Simulation summary

* NaBaTiBiO₆ (F-43m), +1% biaxial strain in the (001) plane, other dimensions held: GW (G0W0@PBE) theoretical direct gap Eg,dir 2.261 eV
* Sr₃P₃N₇ (P2/c), at 600 K: r²SCAN phonon thermal conductivity in the a direction inside one 100 nm grain 2.2 W/m·K, b-axis lattice thermal conductivity of a single 100 nm grain 1.2 W/m·K, κL along c in a single 100 nm grain 3.3 W/m·K
* CaMgAuAl (C2/m): r²SCAN V/N 22.0 A^3/atom
* ThOS(001)/AlAs(100) interface: r2SCAN+rVV10 with HSE06 band edges ΔEv (ThOS relative to AlAs) -1.77 eV, ΔEc (ThOS relative to AlAs) -1.90 eV
* Zn₂Ga₃ (C2/m): r²SCAN V/N 16.5 A^3/atom
* AgAuAl2 (P4mm): HSE density of states within about 0.4 eV of the Fermi energy 0.228 states/eV per atom, Γ-point frequency of the computational cell's topmost phonon branch 317.6 cm^-1
* CsBiHgCl6 (P312): r2SCAN+rVV10 CBM effective mass 1.30 m_0
* Y₃ThP₄ (Cmmm): r²SCAN V/N 23.5 A^3/atom
* Ba₃Sr₉Al₄O₁₆F₄ (P422): r²SCAN energy above hull (E_hull) 0.0 meV/atom, cohesive energy (E_coh) 5.74 eV/atom, theoretical density 5.16 g/cm³
* Bi6HfO8(PO4)2 (C2), interstitial Bi: r2SCAN with HSE06 band edges zero-phonon transition energy for hole capture by the q = +2 defect 2.57 eV, relaxation energy for hole capture in charge state +2 0.74 eV, average phonon energy ⟨ħω⟩ for hole trapping at a defect of charge +2 52 meV, lower bound to the Huang-Rhys S factor for hole capture at a centre in charge state +2 14.3, classical hole capture barrier from the configuration coordinate diagram (initial charge +2) 1.15 eV, Eem (radiative h⁺ capture, initial charge +2) 1.84 eV
* Se₂Br (C2/m): r2SCAN+rVV10 energy above hull (E_hull) 23 meV/atom, cohesive energy (E_coh) 2.34 eV/atom, theoretical density 4.74 g/cm³
* chalcopyrite MgSiP2 (I-42d): HSEsol theoretical smallest direct gap 1.85 eV, theoretical density 2.32 g/cm³, energy relative to competing phases -65 meV/atom [experiment: band gap 2.34 eV (chalcopyrite, UV-vis-NIR transmittance), density 2.296 g/cm³ (chalcopyrite, X-ray)]
* ScRh₃O₆ (R3), temperature: 300, grain: 20: Boltzmann equation in r2SCAN average lattice thermal conductivity at room temperature from the Boltzmann transport equation with r2SCAN 28.58 W/m·K, r2SCAN BTE phonon thermal conductivity κph in the direction of poorest heat conduction at room temperature 27.87 W/m·K, ratio of largest to smallest principal lattice thermal conductivity at room temperature from the phonon Boltzmann equation at the r²SCAN level 1.08, mean relative spectral width of the phonon modes at room temperature from Boltzmann transport theory at the r²SCAN level 0.70 %, wave-like tunneling fraction of the lattice thermal conductivity at room temperature from the Boltzmann transport equation with r2SCAN 0.55 %, r²SCAN κl,avg at room temperature and grain size d = 20 nm 6.3 W/m·K
* HfFeIrIn (F-43m): r²SCAN Hf 5d orbital occupancy per atom 3.1, band center ε_5d − EF of occupied Hf states -2.73 eV, Fe 3d orbital occupancy per atom 6.8, band center ε_3d − EF of occupied Fe states -2.13 eV, Ir 5d orbital occupancy per atom 8.0, band center ε_5d − EF of occupied Ir states -2.96 eV
* Co3Ga (Fm-3m): GGA-PBEsol net magnetization 1.04 μB/atom
* MoN (P63/mmc), at 3 GPa: HSE V/N 9.7 A^3/atom [experiment: MoN (P63mc) at ambient pressure: volume 10.01 Å³/atom (diffraction)]
* ordered Hf₀.₅Zr₀.₅Se₅ (Amm2), -3.6% biaxial strain in the (001) plane: r2SCAN+D3(BJ) E_strain 29.20 meV/atom, mean biaxial stress (tension positive) -5.306 GPa
* NaTlHgF₆ (P4₂nm): r²SCAN V/N 15.7 A^3/atom
* ScZr₃ (P6₃/mmc): isotropic Eliashberg theory in r2SCAN superconducting critical temperature Tc (isotropic Migdal–Eliashberg, r2SCAN) 0.6 K
* Pd2InSe3 (P-3m1): r²SCAN CIE L* 78, a* 0.00, b* coordinate in CIELAB colour space -3, CIELAB chroma C* 3
* Ba2FeO3F (P4/nmm), (001) surface, ending in F over Ba, from the bulk band edges: r2SCAN+U E_vac − E_VBM 3.81 eV
* NaGaTe₂ (P-4m2), +1% biaxial strain in the (001) plane: r²SCAN threshold energy for strong absorption (10 per micrometer) 2.649 eV, reflectance at 589 nm 23.12 %, refractive index at 589 nm 2.843, extinction coefficient k at 589 nm 0.150, refractive index at 193 nm 1.763, extinction coefficient k at 193 nm 2.121
* SrGaBi (Pnma), neutral Bi vacancy defect (v_Bi), 24-atom cell: optB88-vdW density of states within about 0.4 eV of the Fermi energy 0.290 states/eV per atom
* NaCdPS4 (I-4): r2SCAN+rVV10 first-neighbor distance r(P–S) 2.05 Å, first-neighbor distance r(Cd–S) 2.54 Å, first-neighbor distance r(Na–S) 2.70 Å
* Co₅Ag₃ (Pmm2): TASK theoretical electronic band gap 0.00 eV
* NiCuSn₂ (P-3m1), In-on-Sn substitution (In_Sn), 1 in 18: LDA (remark: doubtful: it includes the strain energy of another functional's geometry) substitution energy 0.05 eV
* AgRhS₂ (P2₁/m): r2SCAN + SOC (remark: The undoped crystal's own electrons and holes change the coefficient by 10 μV/K or more up to 10¹⁸ per cm³ at 600 K and up to 10¹⁹ at 900 K, and the second set's often at heavier doping and lower temperature too. Those values, of which some even have their sign reversed, hang on the gap, and on giving electrons and holes the same relaxation time. r2SCAN usually makes a gap too narrow. HSE06 gives these bands a gap of 1.62 eV) largest principal value of the undoped σ/τ tensor at 600 K 0.0057 ×10¹⁸ per Ω m s, largest principal value of the undoped σ/τ tensor at 900 K 0.17 ×10¹⁸ per Ω m s, second-largest eigenvalue of the σ/τ tensor at zero doping and 600 K 0.0047 ×10¹⁸ per Ω m s, second-largest eigenvalue of the σ/τ tensor at zero doping and 900 K 0.15 ×10¹⁸ per Ω m s, undoped electrical conductivity normalised by relaxation time τ (third principal axis, 600 K) 0.0043 ×10¹⁸ per Ω m s, undoped electrical conductivity normalised by relaxation time τ (third principal axis, 900 K) 0.13 ×10¹⁸ per Ω m s
* HfV₆Ge₆ (P6/mmm): r²SCAN (remark: metallic, and in good metals electrons carry most of the heat) bulk-to-shear modulus ratio 1.42, longitudinal sound velocity 6.33 km/s, transverse sound velocity 3.82 km/s, average acoustic velocity 4.22 km/s, Debye temperature 512 K, theoretical minimum κL 1.3 W/m·K
* SrCa14Y (Amm2): r²SCAN logarithmic derivative of the magnetic moment with respect to volume 0.33, incompressibility K 18.4 GPa
* Co2PdTe4 (Fd-3m): r²SCAN intraband plasma frequency Ωp 2.7 eV, vF,rms 0.40 ×10⁶ m/s, N_↑(EF) + N_↓(EF) 0.39 per eV per atom, electron-phonon coupling strength 0.34, transport electron-phonon coupling constant 0.33, phonon energy at which the cumulative transport electron-phonon coupling reaches half its total 14 meV
* CaSnCl6 (C2/m): r2SCAN+rVV10 principal component of the electric field gradient at the calcium site -1.97 ×10²¹ V/m², ηQ(Ca) 0.10, magnitude of the Ca quadrupole coupling constant 1.95 MHz, highest ν_NQR(Ca) 0.417 MHz, principal component of the electric field gradient at the tin site 3.30 ×10²¹ V/m², ηQ(Sn) 0.27
* LaBiOSeS (P4/nmm): HSE theoretical electronic band gap 1.15 eV [experiment: band gap 0.5 eV (polycrystal, diffuse reflectance)]